{"compound": "Y₂AuGa₂", "space_group": "No. 12", "method": "r²SCAN", "elastic shear modulus [GPa]": 51.1, "elastic modulus [GPa]": 128, "transverse contraction ratio": 0.25, "ρ [g cm⁻³]": 7.79, "bulk modulus (K) [GPa]": 85.9, "A^U": 0.15}
{"compound": "Li₂ZnPdF₈", "space_group": "No. 65", "method": "r²SCAN", "ΔE_hull [meV atom⁻¹]": 42, "cohesive energy (E_coh) [eV/atom]": 3.64, "ρ [g cm⁻³]": 4.20}
{"compound": "FeWO₄", "space_group": "No. 65", "experiment": "FeWO4 (P2/c): ordered moment 4.75 μB (for Fe, at 30 K, by neutron diffraction, on a powder)", "method": "HSE", "max. abs. magnetic moment per Fe atom (within atomic spheres) [Bohr magnetons]": 4.04, "max. abs. magnetic moment per W atom (within atomic spheres) [Bohr magnetons]": 0.43, "max. abs. magnetic moment per O atom (within atomic spheres) [Bohr magnetons]": 0.13}
{"compound": "C₁₀H₂₂Cl₄Cu₂N₂", "space_group": "No. 14", "method": "r2SCAN+rVV10", "effective mass of electrons along the crystallographic b axis [m₀]": 1.4, "electron eff. mass (8° off the (100) normal) [m₀]": 1.4, "m_e* (8° from [001]) [m₀]": 3.5}
{"compound": "La₅ZnSn₃", "space_group": "No. 193", "system": "Sn-119 Moessbauer spectrometry", "method": "r²SCAN", "Sn IS vs. CaSnO₃ or SnO₂ [mm/s]": 1.91, "QS(Sn) [mm/s]": 0.60, "principal EFG component V_zz at the Sn site [×10²¹ V/m²]": -6.78, "asymmetry parameter of the electric field gradient at Sn": 0.66}
{"compound": "CuAlSeS", "space_group": "No. 9", "method": "r²SCAN", "r²SCAN bandgap excluding SOC [eV]": 1.88}
{"compound": "Sn₅O₆", "space_group": "No. 14", "system": "mobile holes (h⁺)", "method": "HSE06 + spin-orbit coupling", "absolute Seebeck coefficient S(T = 900 K) at doping level N = 1e+18 cm⁻³ [μV/K]": 708, "absolute Seebeck coefficient S(T = 900 K) at doping level N = 1e+19 cm⁻³ [μV/K]": 510, "absolute Seebeck coefficient S(T = 900 K) at doping level N = 1e+20 cm⁻³ [μV/K]": 313, "absolute Seebeck coefficient S(T = 900 K) at doping level N = 1e+21 cm⁻³ [μV/K]": 126}
{"compound": "LiMnRhO4", "space_group": "P4122", "method": "r2SCAN+U", "elastic shear modulus [GPa]": 64, "elastic modulus [GPa]": 166}
{"compound": "Ba₂PbUO₆", "space_group": "No. 225", "system": "mobile holes (h⁺)", "method": "HSE06 + spin-orbit coupling", "peak thermoelectric power factor per relaxation time at 300 K [×10¹⁰ W/(m K² s)]": 22, "peak thermoelectric power factor per relaxation time at 600 K [×10¹⁰ W/(m K² s)]": 36, "peak thermoelectric power factor per relaxation time at 900 K [×10¹⁰ W/(m K² s)]": 40}
{"compound": "CrHfTiO6", "space_group": "P42nm", "method": "r2SCAN+U", "ΔE_hull [meV atom⁻¹]": 90, "ρ [g cm⁻³]": 6.39, "SOC-corrected formation energy [eV/atom]": -3.002}
{"compound": "Na₂BaSnTe₄", "space_group": "No. 121", "method": "r2SCAN+rVV10", "ΔE_hull [meV atom⁻¹]": 0.0, "cohesive energy (E_coh) [eV/atom]": 3.31, "ρ [g cm⁻³]": 5.06, "SOC-corrected formation energy [eV/atom]": -1.055}
{"compound": "TlVO₂(SO₄)·3H₂O", "space_group": "No. 4", "method": "r²SCAN", "principal EFG component V_zz at the Tl site [×10²¹ V/m²]": -4.53, "asymmetry parameter of the electric field gradient at Tl": 0.92, "principal EFG component V_zz at the V site [×10²¹ V/m²]": -7.37, "asymmetry parameter of the electric field gradient at V": 0.97, "unsigned quadrupole coupling constant (QCC) of V [MHz]": 9.27, "position of the highest-frequency peak in the vanadium NQR spectrum [MHz]": 1.79}
{"compound": "BaCu2SiS4", "space_group": "I222", "method": "r²SCAN", "remark": "has imaginary modes", "frequency of the most unstable phonon mode [cm-1]": -32, "upper limit of the phonon spectrum [cm-1]": 526, "frequency of the highest longitudinal optical (LO) mode at the Γ point [cm-1]": 526}
{"compound": "Tl₂BaP₄O₁₂", "space_group": "No. 82", "method": "r2SCAN shifted to the HSE06 gap", "long-wavelength limit of the optical refractive index n_∞": 1.70, "clamped-ion dielectric permittivity ε(∞)": 2.88, "refractive index at 589 nm": 1.72, "Δn(λ → ∞)": 0.030, "birefringence Δn at 589 nm": 0.034, "Abbe number": 44}
{"compound": "HfPt₂Au", "space_group": "No. 139", "system": "+1% equibiaxial strain in (001), other strain components zero", "method": "PET-MAD-S 1.6 (machine-learned potential)", "lowest Γ-point phonon frequency excluding acoustic modes (imaginary reported as negative) [cm-1]": 104.4}
{"compound": "AgHg₂AlSe₂S₂", "space_group": "No. 1", "method": "PET-OMAD-S (machine-learned potential)", "formation enthalpy [eV/atom]": -0.4}
{"compound": "P42/mnm RuO2(101) on Pbcm TlF(001), fit 2", "method": "r2SCAN+rVV10", "shortest interatomic distance across the interface [angstrom]": 2.07, "interfacial dipole [eV]": 0.971}
{"compound": "MoO3", "space_group": "P63", "experiment": "MoO3 (Pnma): volume 12.68 Å³/atom (diffraction)", "method": "PET-MAD-S 1.6 (machine-learned potential)", "volume [Å^3/atom]": 12}
{"compound": "pyrochlore Er₂Ti₂O₇", "method": "r²SCAN", "electron Fröhlich coupling constant": 2.62, "polaron binding energy for electrons [meV]": 215, "m*_pol (electron) [m₀]": 2.0, "averaged LO-phonon energy E_LO [meV]": 79}
{"compound": "FeSi-type RuGe", "experiment": "band gap 0.15 eV (B20 cubic, ceramic, electrical resistivity)", "method": "B3LYP", "computed bandgap [eV]": 1.0}
{"compound": "Tl₂In₃I₅", "space_group": "No. 12", "method": "r2SCAN+rVV10", "ΔE_hull [meV atom⁻¹]": 46, "cohesive energy (E_coh) [eV/atom]": 2.55, "ρ [g cm⁻³]": 5.58, "SOC-corrected formation energy [eV/atom]": -0.514}
{"compound": "hafnium silicon zirconium oxynitride glass (Si/(Hf+Si+Zr) = 0.15, Zr/(Hf+Si+Zr) = 0.08, N/(N+O) = 0.22)", "method": "r2SCAN+rVV10", "remark": "a learned potential made the glass; this method failed its lab check; its conductivities tend to be low", "Allen–Feldman thermal conductivity κ_AF at T = 100 K [W/mK]": 0.358, "Allen–Feldman thermal conductivity κ_AF at T = 150 K [W/mK]": 0.487, "Allen–Feldman thermal conductivity κ_AF at T = 200 K [W/mK]": 0.587, "Allen–Feldman thermal conductivity κ_AF at T = 250 K [W/mK]": 0.662, "Allen–Feldman thermal conductivity κ_AF at T = 400 K [W/mK]": 0.788, "Allen–Feldman thermal conductivity κ_AF at T = 500 K [W/mK]": 0.829}
{"compound": "CaScNpO₆", "space_group": "No. 163", "method": "r²SCAN", "scandium 3d occupation number per atom": 1.2, "occupied Sc 3d band center relative to the valence band maximum [eV]": -2.28, "neptunium 6d occupation number per atom": 1.7, "occupied Np 6d band center relative to the valence band maximum [eV]": -3.31, "neptunium 5f occupation number per atom": 3.5, "occupied Np 5f band center relative to the valence band maximum [eV]": -1.92}
{"compound": "Cd(C₂H₆OS)₂(SCN)₂", "space_group": "No. 2", "experiment": "volume 12.65 Å³/atom (293 K, diffraction)", "method": "r2SCAN+rVV10", "volume [Å^3/atom]": 12}
{"compound": "RbFe₃(SeO₄)₂(OH)₆", "space_group": "No. 166", "method": "r2SCAN+U", "remark": "without LO-TO splitting", "top zone-centre optical mode [cm-1]": 3605}
{"compound": "MgMnCl₆", "space_group": "No. 5", "method": "r2SCAN+U+rVV10", "bulk/shear modulus ratio": 1.82, "longitudinal acoustic velocity [km s⁻¹]": 3.55, "shear wave velocity [km s⁻¹]": 2.00, "mean sound speed [km s⁻¹]": 2.22, "Debye temperature T_D [K]": 233, "minimum phonon thermal conductivity [W/mK]": 0.52}
{"compound": "UPt₂Si₂", "space_group": "No. 129", "method": "r²SCAN", "bulk modulus B [GPa]": 168}
{"compound": "CuAuS", "space_group": "No. 63", "method": "r²SCAN", "square root of the a-axis mean-square displacement of Cu at 298 K [angstrom]": 0.140, "square root of the b-axis mean-square displacement of Cu at 298 K [angstrom]": 0.196, "root-mean-square displacement of copper along the c axis at 298 K [angstrom]": 0.189, "square root of the a-axis mean-square displacement of Au at 298 K [angstrom]": 0.144, "square root of the b-axis mean-square displacement of Au at 298 K [angstrom]": 0.173, "root-mean-square displacement of gold along the c axis at 298 K [angstrom]": 0.157}
{"compound": "RaSr(O₂)₂", "space_group": "No. 12", "method": "r²SCAN", "conduction-band effective mass [m₀]": 0.76}
{"compound": "La₃Pt₂CuIn₃", "space_group": "No. 189", "method": "r2SCAN+D3(BJ)-ATM", "N(E) within ~0.2 eV of E_F [states/eV per atom]": 0.567}
{"compound": "PbTe₃(100)", "space_group": "No. 129", "system": "PbTe₃-terminated, with PbTe₃ beneath", "method": "r2SCAN+rVV10", "scalar surface stress ½ Tr f (positive if tensile) [N/m]": -0.1}
{"compound": "Pd9InSb2", "space_group": "P-3m1", "system": "on the lattice of Ni9InSb2", "method": "GGA-PBEsol", "lowest Γ-point phonon frequency excluding acoustic modes (imaginary reported as negative) [cm-1]": 111.0}